Q: What cell volume has been measured for Gd3Co3Ga (Cmcm, Z = 4)?
A: 545.6 Å³, or 19.48 Å³ per atom.

Task: give the experimental result for Ru (hcp, P63/mmc, 2 atoms per cell, 293 K).
Answer: cell volume 26.96 Å³, or 13.48 Å³ per atom

Task: give the experimental result for W2B (tetragonal, I4/mcm, Z = 4).
Answer: cell volume 147.4 Å³, or 12.28 Å³ per atom

Q: What cell volume has been measured for CrGaFeCo (F-43m, 16 atoms per cell, polycrystal, 295 K, X-ray diffraction)?
A: 194.1 Å³, or 12.13 Å³ per atom.

Task: give the experimental result for FeB4 (orthorhombic Pnnm, Pnnm, Z = 2, single crystal X-ray diffraction).
Answer: cell volume 72.75 Å³, or 7.28 Å³ per atom

Task: give the experimental result for CdS (P63mc, 4 atoms per cell, diffraction).
Answer: cell volume 100.5 Å³, or 25.12 Å³ per atom

Task: give the experimental result for Sr3HoRhO6 (R-3c, hexagonal axes, 66 atoms per cell, powder X-ray diffraction).
Answer: cell volume 933.3 Å³, or 14.14 Å³ per atom

Q: What cell volume has been measured for Sb4H2SO10 (Pca21, 68 atoms per cell, diffraction)?
A: 962.8 Å³, or 14.16 Å³ per atom.